Calculated properties

1T-NbSe2 in P-3m1, at 4 GPa by rVV10 (remark: without LO-TO splitting) → highest zone-center phonon 301 cm⁻¹
Tl2MgH4 in I4/mmm by DFT-r2SCAN (remark: without LO-TO splitting) → highest zone-center phonon 1254 cm⁻¹
CuLaTe in P-6m2, constrained to the LaPdTe lattice by DFT-r2SCAN (remark: without LO-TO splitting) → highest zone-center phonon 156 cm⁻¹
Zn4Pd4ScYSr2 in C2/m by DFT-PBEsol (remark: without LO-TO splitting) → highest zone-center phonon 212 cm⁻¹
K3GeO3NH2 in P-1 by DFT-r2SCAN (remark: without LO-TO splitting) → highest zone-center phonon 3359 cm⁻¹
HfCuNiAl in F-43m by DFT-PBEsol (remark: without LO-TO splitting) → highest zone-center phonon 274 cm⁻¹
MgPt2CaSr in Imm2 by DFT-r2SCAN (remark: without LO-TO splitting) → highest zone-center phonon 286 cm⁻¹
RuAsP in Pmn2_1 by DFT-r2SCAN (remark: without LO-TO splitting) → highest zone-center phonon 453 cm⁻¹
SrAgSe2O6 in C2/c by DFT-r2SCAN (remark: without LO-TO splitting) → highest zone-center phonon 857 cm⁻¹
MgSc3N in Pm-3m by DFT-r2SCAN (remark: without LO-TO splitting) → highest zone-center phonon 396 cm⁻¹
Zn3Cd3S2Te4 in Cm, (001)-plane biaxial strain: +1% by Stillinger-Weber (force field) (remark: without LO-TO splitting) → highest zone-center phonon 395 cm⁻¹
1T-TiS2 in P-3m1 by r²SCAN+D3(BJ) (remark: without LO-TO splitting) → highest zone-center phonon 380 cm⁻¹
TeAsBr in P3m1 by r²SCAN+D3(BJ) (remark: without LO-TO splitting) → highest zone-center phonon 237 cm⁻¹
MnCo2Sn in Fm-3m, +3% biaxial strain in the (001) plane by PET-OMat-S (machine-learned potential) (remark: without LO-TO splitting) → highest zone-center phonon 228 cm⁻¹
Sn3GeS2Se6 in P3m1, (0001)-plane biaxial strain: -0.8% by MACE-MPA-0+D3(BJ) (machine-learned potential) (remark: without LO-TO splitting) → highest zone-center phonon 320 cm⁻¹
Cu3EuPb2Sr2O8 in P4/mmm by PBEsol+U (remark: has imaginary modes; without LO-TO splitting) → highest zone-center phonon 630 cm⁻¹
Be2BaP2 in I4/mmm by DFT-PBEsol (remark: without LO-TO splitting) → highest zone-center phonon 568 cm⁻¹
PdSe2 in P-3m1, on the lattice of PdTe2 by r²SCAN+rVV10 (remark: without LO-TO splitting) → highest zone-center phonon 203 cm⁻¹; vs observed: unstrained PdSe2 (orthorhombic puckered pentagonal layered, Pbca): highest zone-centre phonon 271.5 cm⁻¹ (300 K, Raman)
CdDy2Te4 in Fd-3m by r²SCAN+rVV10 (remark: without LO-TO splitting) → highest zone-center phonon 166 cm⁻¹
W3NbGeSi7 in P4mm by DFT-PBEsol (remark: without LO-TO splitting) → highest zone-center phonon 444 cm⁻¹
SrAlAuS3 in Cmcm by DFT-HSE06 (remark: without LO-TO splitting) → highest zone-center phonon 407 cm⁻¹
PtNO2F6 in Cmmm, P = 1.5 GPa by HSE06+D3(BJ) (remark: without LO-TO splitting) → highest zone-center phonon 2524 cm⁻¹
AlIn3P3Sb in Pmm2 by DFT-r2SCAN (remark: without LO-TO splitting) → highest zone-center phonon 391 cm⁻¹
Bi2SrO4 in R-3m, +4.5% axial strain in the [11-20] direction by r²SCAN+D3(BJ) (remark: doubtful: this method may have relaxed the cell to another structure than the given one; without LO-TO splitting) → highest zone-center phonon 700 cm⁻¹
lanthanum orthotantalate in C2/c by DFT-PBEsol (remark: without LO-TO splitting) → highest zone-center phonon 784 cm⁻¹; vs observed: LaTaO4 (P21/c): highest zone-centre phonon 832 cm⁻¹ (polycrystal, 97.5% dense, infrared reflectivity fit)
Zr2YN3 in I4/mmm, (001)-plane biaxial strain: -0.5% by DFT-r2SCAN (remark: without LO-TO splitting) → highest zone-center phonon 496 cm⁻¹
PtBaTl2O4 in I-4m2 by DFT-HSE06 (remark: without LO-TO splitting) → highest zone-center phonon 666 cm⁻¹
InSiTe in R-3m by r²SCAN+rVV10 (remark: without LO-TO splitting) → highest zone-center phonon 420 cm⁻¹
VAu3Te4 in P-43m by rev-vdW-DF2 (remark: without LO-TO splitting) → highest zone-center phonon 222 cm⁻¹
Nb4Li2O11 in C2/c by DFT-r2SCAN (remark: has imaginary modes; without LO-TO splitting) → highest zone-center phonon 863 cm⁻¹
SnInCu2 in Cmmm by DFT-PBEsol (remark: without LO-TO splitting) → highest zone-center phonon 190 cm⁻¹
MnY4S7 in Cm by DFT-r2SCAN (remark: without LO-TO splitting) → highest zone-center phonon 332 cm⁻¹